RaHgTeS (Cmc21) by r2SCAN -> computed Eg^dir 1.22 eV
MoTe4Br (P-1) by HSE06 -> computed Eg^dir 1.27 eV
PaAcO4 (I41/amd) by HSE06 -> computed Eg^dir 4.27 eV
Sr2FeOsO6 (I4/m) by r2SCAN -> computed Eg^dir 0.92 eV
HfAgNaF6 (P-6) by HSE06 -> computed Eg^dir 5.78 eV
SnHgNa2Te4 (I-42m) by HSE06 -> computed Eg^dir 0.86 eV
PbSO3 (lead sulfite) (P21/m) by HSE06 -> computed Eg^dir 4.44 eV
LiRbGeF6 (F-43m) by HSE06 -> computed Eg^dir 8.59 eV
LaCaH5 (P3m1) by r2SCANh -> computed Eg^dir 2.89 eV, volumetric mass density 3.34 g/cm3, energy relative to competing phases 133 meV per atom
Ba3Lu4O9 (R32) by PBE -> computed Eg^dir 3.20 eV [observed: Ba3Lu4O9 (R3): band gap = 5.64 eV (powder, diffuse reflectance)]
BaCoMnOS2 (P21/m) by HSE06 -> computed Eg^dir 3.39 eV
K2NaAlAs2 (Ibam) by HSE06 -> computed Eg^dir 2.08 eV
Fr4Sb2S5 (C2) by r2SCAN+rVV10 -> computed Eg^dir 2.68 eV
BaZnO2 (C2/c) by r2SCAN -> computed Eg^dir 1.97 eV
KTaO3 (Pm-3m) by HSE06+D3 -> computed Eg^dir 4.28 eV, volumetric mass density 7.17 g/cm3, energy relative to competing phases -96 meV per atom [observed: smallest direct gap = 4.35 eV (single crystal, spectroscopic ellipsometry), density = 7.015 g/cm³ (cubic, single crystal)]
RhAsTe (P213) by r2SCAN -> computed Eg^dir 1.07 eV